crystal	space group	system	experimental value	theory	result
Co2AlSi2	P3m1	double counting: fixed, bands: r2scan, kelvin: 600	-	r2SCAN+DMFT at 600 K with a fixed double counting	magnetic-ion character at the poorer band edge in DMFT, set to 0 if gapless or if a wide band determines the gap 0.00 %; electronic heat capacity coefficient by DMFT 3.5 mJ/(mol K²)
orthorhombic Co2Zn2SnGe	No. 38	superlattice with a 1 + 1 repeat	-	PBEsol+DMFT	γ_el 11.910 mJ/(mol K²)
monoclinic Ba2IrCuS5O	No. 8	-	-	PBEsol+DMFT	γ_el 8.61 mJ/(mol K²)
monoclinic Ca2CuGe	No. 11	-	-	DFT (r2SCAN)	energy above the convex hull 93 meV/atom; cohesive energy of the solid 3.44 eV per atom; Fermi-level density of states 0.50 per eV per atom; γ_band 4.68 mJ/(mol K²); mass per unit volume 3.68 g cm⁻³
orthorhombic Y2InAl2	No. 65	-	-	DFT (r2SCAN)	energy above the convex hull 28 meV/atom; cohesive energy of the solid 4.13 eV per atom; Fermi-level density of states 0.52 per eV per atom; γ_band 6.15 mJ/(mol K²); mass per unit volume 4.99 g cm⁻³
orthorhombic Zr3NiO	No. 63	under biaxial strain of +1.5% in the (010) plane	-	PBEsol+DMFT	γ_el 9.140 mJ/(mol K²)
orthorhombic LiPd4P2	No. 65	-	-	DFT (r2SCAN)	energy above the convex hull 25 meV/atom; cohesive energy of the solid 4.11 eV per atom; Fermi-level density of states 0.32 per eV per atom; γ_band 5.32 mJ/(mol K²); mass per unit volume 7.70 g cm⁻³
rhombohedral LaMg3As3	No. 148	-	-	r2SCAN+rVV10	C_V,m at 50 K 46.2 J/(mol K); C_V,m at 100 K 104.3 J/(mol K); C_V,m at 200 K 149.8 J/(mol K); C_V,m at 298 K 162.4 J/(mol K); C_V,m at 600 K 171.5 J/(mol K); C_V,m at 1000 K 173.6 J/(mol K)
tetragonal Hf5Mn4Ru	No. 123	-	-	PBEsol+DMFT	γ_el 41.05 mJ/(mol K²)
orthorhombic TaRhCoPt	No. 47	-1% axial strain in the [001] direction	-	PBEsol+DMFT	γ_el 12.844 mJ/(mol K²)
tetragonal V3Ta2NbC6	No. 99	-	-	PBEsol+DMFT	γ_el 14.84 mJ/(mol K²)
ScTiMn4	F-43m	-2% biaxial strain in the (111) plane	-	PBEsol+DMFT	γ_el 36.924 mJ/(mol K²)
monoclinic Rh2GeSb	No. 11	-	-	DFT (r2SCAN)	energy above the convex hull 17 meV/atom; cohesive energy of the solid 4.88 eV per atom; Fermi-level density of states 0.17 per eV per atom; γ_band 1.60 mJ/(mol K²); mass per unit volume 9.80 g cm⁻³; energy of formation including the spin-orbit interaction -0.546 eV per atom
triclinic YZn2Ga3	No. 2	-	-	DFT (r2SCAN)	energy above the convex hull 90 meV/atom; cohesive energy of the solid 2.94 eV per atom; Fermi-level density of states 0.26 per eV per atom; γ_band 3.72 mJ/(mol K²); mass per unit volume 6.40 g cm⁻³
hexagonal SrAg2In	No. 194	-	-	DFT (r2SCAN)	energy above the convex hull 55 meV/atom; cohesive energy of the solid 2.79 eV per atom; Fermi-level density of states 0.43 per eV per atom; γ_band 4.04 mJ/(mol K²); mass per unit volume 6.65 g cm⁻³
orthorhombic BWO (Bi2WO6)	No. 29	-	-	DFT (r2SCAN)	phonon entropy at 50 K 26.1 J/(mol K); phonon entropy at 100 K 71.1 J/(mol K); phonon entropy at 200 K 153.0 J/(mol K); phonon entropy at 298 K 217.8 J/(mol K); phonon entropy at 600 K 354.6 J/(mol K); phonon entropy at 1000 K 464.4 J/(mol K)
Cu3Sn with Pd on 6 of 30 Cu sites and Al on 2 of 10 Sn sites	-	-	-	DFT (r2SCAN)	volume change relative to the constituent elements -8.64 %; formation energy -0.167 eV/atom; energy above competing phases 0.053 eV/atom
GaSnO(BO3)	Pnma	-	-	r2SCAN, harmonic, at constant volume	harmonic vibrational heat capacity at 298 K calculated with r2SCAN 118.3 J/(mol K)
chalcopyrite CuAlSe2	I-42d	-	volume 21.54 Å³/atom (diffraction), density 4.7 g/cm³ (chalcopyrite), bulk modulus 84 GPa (chalcopyrite)	DFT (r2SCAN)	equilibrium volume at 300 K 21.83 Å^3/atom; density ρ at T = 300 K 4.73 g cm⁻³; static-lattice bulk modulus 72 GPa; incompressibility at 0 K 71 GPa; incompressibility at 300 K 69 GPa; C_p(300 K) 92.4 J/(mol K)
orthorhombic RhIrPt2	No. 25	-	-	DFT (r2SCAN)	energy above the convex hull 36 meV/atom; cohesive energy of the solid 5.97 eV per atom; Fermi-level density of states 1.27 per eV per atom; γ_band 11.92 mJ/(mol K²); mass per unit volume 19.47 g cm⁻³; energy of formation including the spin-orbit interaction 0.006 eV per atom
orthorhombic SrInAs	No. 62	-	-	r2SCAN+rVV10	phonon entropy at 50 K 20.4 J/(mol K); phonon entropy at 100 K 54.0 J/(mol K); phonon entropy at 200 K 99.3 J/(mol K); phonon entropy at 298 K 128.1 J/(mol K); phonon entropy at 600 K 179.4 J/(mol K); phonon entropy at 1000 K 217.5 J/(mol K)
orthorhombic YCo2GaC	No. 63	-	-	r2SCAN+DMFT at 600 K with a fixed double counting	magnetic-ion character at the poorer band edge in DMFT, set to 0 if gapless or if a wide band determines the gap 0.00 %; electronic heat capacity coefficient by DMFT 9.75 mJ/(mol K²)
orthorhombic YCo2In(001) surface	No. 51	thickness t = 21.2 Å	-	PBEsol+DMFT	γ_el 34.684 mJ/(mol K²)
orthorhombic BaNiSn3	No. 31	-	-	DFT (r2SCAN)	energy above the convex hull 96 meV/atom; cohesive energy of the solid 3.70 eV per atom; Fermi-level density of states 0.28 per eV per atom; γ_band 3.25 mJ/(mol K²); mass per unit volume 6.73 g cm⁻³; energy of formation including the spin-orbit interaction -0.406 eV per atom